Reported measurements

compound	cell volume V (lab-measured) [Å³]
Gd2Ti2O7 (Fd-3m, 88 atoms per cell, powder X-ray diffraction)	1060
Ti2P (Fe2P type, P-62m, 9 atoms per cell)	135.2
Fe2SiO4 (Pnma, Z = 4, 77 K, diffraction)	305.6
CuBi2O4 (P4/ncc, 28 atoms per cell, X-ray powder diffraction)	420.3
Bi2P3Se9 (P-1, 56 atoms per cell, 293 K, diffraction)	1474
Sr2MgAl3 (P63/mmc, 12 atoms per cell, 293 K, diffraction)	356.3
Rb2YGaSi4O12 (C2/c, 160 atoms per cell, 293 K, diffraction)	2435
YbInAu2 (Heusler type, Fm-3m, Z = 4, 298 K, cubic cell doubled relative to CsCl cell)	322.8
Ca3Al2Si3O12 (Ia-3d, Z = 8, 100 K, diffraction)	1563
KHCN2 (P212121, Z = 8, diffraction)	580.7
K (cI2, Im-3m, 2 atoms per cell, 298 K)	150.7
BaV2Co2O8 (I41/acd, Z = 8, diffraction)	1303